Calculated properties

formula  symmetry  functional  result
ZnCo2O4  Fd-3m  a Pourbaix diagram (r2SCAN+U, with tabulated energies of ions and oxides)  peak proportion of atoms other than oxygen and hydrogen passing into solution or the gas phase in the 0.6 to 1.5 V window at pH 14 0.0 %; Pilling–Bedworth ratio for the O-containing solids formed at the material's least stable point from 0.6 to 1.5 V at pH 14 0.0; worst-case Pourbaix instability (pH = 14, E = 0.6 to 1.5 V) 0.00 eV/atom
nickel orthotellurate  R3  a Pourbaix diagram (r2SCAN+U, with tabulated energies of ions and oxides)  peak proportion of atoms other than oxygen and hydrogen passing into solution or the gas phase in the 0.6 to 1.5 V window at pH 14 100 %; Pilling–Bedworth ratio for the O-containing solids formed at the material's least stable point from 0.6 to 1.5 V at pH 14 0.9